Calculated properties

[r²SCAN] CCoGaY2 [P4/mmm]: largest sphere-integrated spin magnetic moment = 1.45 μB
[r²SCAN] AuMgMn2N [P4/mmm]: largest sphere-integrated spin magnetic moment = 3.39 μB, average spin splitting within 1 eV below the valence band maximum = 0.477 eV, average spin splitting in the lowest 1 eV of unoccupied states = 0.39 eV, largest transport spin polarization = 15 %, ΔE (lowest non-altermagnetic order minus lowest altermagnetic order) = 38 meV per magnetic atom
[r²SCAN] MnAsS [P21/c]: largest sphere-integrated spin magnetic moment = 3.83 μB, ΔE (lowest non-altermagnetic order minus lowest altermagnetic order) = -148 meV per magnetic atom
[r²SCAN+U] CoF2 (cobalt difluoride) [Pa-3]: largest sphere-integrated spin magnetic moment = 2.66 μB, average spin splitting within 1 eV below the valence band maximum = 0.026 eV, average spin splitting in the lowest 1 eV of unoccupied states = 0.006 eV, ΔE (lowest non-altermagnetic order minus lowest altermagnetic order) = 0.1 meV per magnetic atom; vs measured: CoF2 (P42/mnm): ordered moment = 2.57 μB (for Co, at a low temperature)
[r²SCAN] AcIrLiO5 [C2/c]: largest sphere-integrated spin magnetic moment = 1.02 μB, ΔE (lowest non-altermagnetic order minus lowest altermagnetic order) = -17 meV per magnetic atom
[r²SCAN+U] BiO6PbPu [P-31c]: largest sphere-integrated spin magnetic moment = 1.32 μB
[r²SCAN] AuGdOS [P2221]: largest sphere-integrated spin magnetic moment = 6.85 μB, average spin splitting within 1 eV below the valence band maximum = 0.012 eV, average spin splitting in the lowest 1 eV of unoccupied states = 0.018 eV, ΔE (lowest non-altermagnetic order minus lowest altermagnetic order) = 0.0 meV per magnetic atom
[r²SCAN+U+rVV10] Cl8In6Mn [R-3]: largest sphere-integrated spin magnetic moment = 4.47 μB
[r²SCAN+U+rVV10] Br6K2LiV [C2/m]: largest sphere-integrated spin magnetic moment = 1.84 μB
[r²SCAN] CrP2V [Pmc21]: largest sphere-integrated spin magnetic moment = 2.44 μB, ΔE (lowest non-altermagnetic order minus lowest altermagnetic order) = -70 meV per magnetic atom
[r²SCAN] double perovskite La2LiO6Os: largest sphere-integrated spin magnetic moment = 1.33 μB, ΔE (lowest non-altermagnetic order minus lowest altermagnetic order) = -2.3 meV per magnetic atom; vs measured: ordered moment = 1.81 μB (powder, for Os, 3.5 K, neutron diffraction)
[r²SCAN] CrV3 [R-3m]: largest sphere-integrated spin magnetic moment = 1.71 μB